Simulation summary

Q: What does SCAN give for tetragonal MnN (biaxially strained by +1.6% in the (001) plane)?
A: The density of states within about 0.4 eV of the Fermi energy is 0.299 states/eV per atom and the largest local magnetic moment (spin contribution) is 3.633 μ_B.
When unstrained MnN (theta-MnN, tetragonally distorted NaCl type, I4/mmm) is measured, the ordered moment is 3.3 μB (for Mn, 300 K, neutron powder diffraction).

Task: estimate the r2SCAN result for Ge2 N3 Rb1 in Cmc2$_{1}$, No. 36.
Answer: energy above the convex hull 7 meV per atom, cohesive energy per atom 4.00 eV/atom and density 5.63 g/cm³

Q: What does r2SCAN+rVV10 give for Pnma LaFeO3(100) on Fm-3m KCl(110)?
A: The ideal work of separation is 0.496 J/m², the d$_{min}$ (film–substrate) is 2.68 angstrom and the interface dipole potential step ΔV is 0.994 eV.

Q: What does HSE06 give for $\mathrm{Ge_{Ni}}^{0}$ in Ge1 Hf4 Ni1 in I422, No. 97 (24 atoms per supercell)?
A: The density of states within about 0.4 eV of the Fermi energy is 0.655 states/eV per atom.